Computed values

[r2SCAN+SOC] rhombohedral K2AtBr (space group No. 166): valence-band spin splitting = 0.00 meV, linear spin-splitting coefficient for holes = 0.00 eV Å, conduction-electron spin splitting = 0.00 meV, k-linear conduction-band spin-splitting coefficient = 0.00 eV Å
[rVV10] rhombohedral IrCoGeSi3 (space group No. 160): electronic density of states near the Fermi level (within about 0.2 eV) = 0.341 states/eV per atom
[r2SCAN+U] monoclinic MoNb9O25 (space group No. 5): resistivity × MFP, worst axis = 335 ×10⁻¹⁶ Ω m², transport spin polarization = 27 %
[r2SCAN+rVV10] Rb3CaPb2Cl9 (space group P-3m1): E above hull = 74 meV/atom, E_coh = 3.53 eV per atom, density = 3.38 g cm⁻³, SOC-corrected formation energy = -1.979 eV per atom
[r2SCAN] ZnSe (space group P63mc) (remark: signs depend on the cell's orientation): piezoelectric coefficient d15 = -0.5 pC/N, piezoelectric coefficient d31 = -0.2 pC/N, piezoelectric coefficient d33 = 0.2 pC/N
[PBEsol] BaTiV2O8 (space group P-3m1): lowest Γ-point phonon frequency excluding acoustic modes (imaginary reported as negative) = 27.04 cm-1
[r2SCAN] triclinic CuGeF6 (space group No. 2), at 600 K: lattice thermal conductivity along the a axis = 2.9 W/m-K, b-axis lattice thermal conductivity = 2.2 W/m-K, lattice thermal conductivity along the c axis = 3.5 W/m-K
[r2SCAN+rVV10] tetragonal Ga5AgTe8 (space group No. 111): bulk modulus B0 = 36 GPa
[r2SCAN+rVV10] film of CuAlO2(01-12) (R-3m) on InGaSb2(100) (P-4m2) [zincblende (110)]: work of separation W_sep = 0.40 J m-2, shortest nearest-neighbour distance across the interface = 2.39 Å, interfacial dipole shift = -0.11 eV
[r2SCAN] amorphous Sn33.33O66.67, point defect P_Sn, mean over sites (remark: the same calculation in HSE06 failed its lab check; a learned potential made the glass; only 1 of 6 sites gave a value): (+/0) CTL above the VBM = 1.79 eV, (0/−) CTL above the VBM = 1.75 eV
[r2SCAN+rVV10] cubic Cr2AuTe4 (space group No. 227): electric field gradient asymmetry η at the tellurium nucleus = 0.00
[r2SCAN+SOC] MnCo2ZnN (space group P4/mmm): N orbital magnetic moment (spin quantization axis along c) = 0.003 μB, cobalt orbital moment m_orb for S ∥ a = 0.063 μB, nitrogen orbital moment m_orb for S ∥ a = 0.002 μB
[r2SCAN+rVV10] monoclinic C12H13CdNO6S2 (space group No. 4): band gap pressure coefficient = -161 meV/GPa, theoretical ∂Eg/∂(ln V) = 2.31 eV, theoretical direct-gap volume deformation potential aV = 2.31 eV, modulus of hydrostatic compression = 14.3 GPa
[vdW-DF2] PbTaSe2 (space group P-6m2): V/N = 27.4 A^3/atom [observed: volume 23.96 Å³/atom (diffraction)]
[HSE06] cubic Sc2O3 (space group Ia-3), B on O's site: zero-phonon line for hole capture in charge state +2 = 3.90 eV, Franck–Condon shift for hole capture at charge +2 = 1.03 eV, average phonon energy ⟨ħω⟩ for hole trapping at a defect of charge +2 = 63 meV, lower bound on the Huang–Rhys factor S for hole capture in charge state +2 = 16.3, classical NMP hole-capture barrier (initial charge state +2) = 1.99 eV, free-to-bound emission peak (radiative hole capture, initial q = +2) = 2.87 eV
[r2SCAN+rVV10] C14H16N2OS (space group P21): hole effective mass along b = 5.7 m0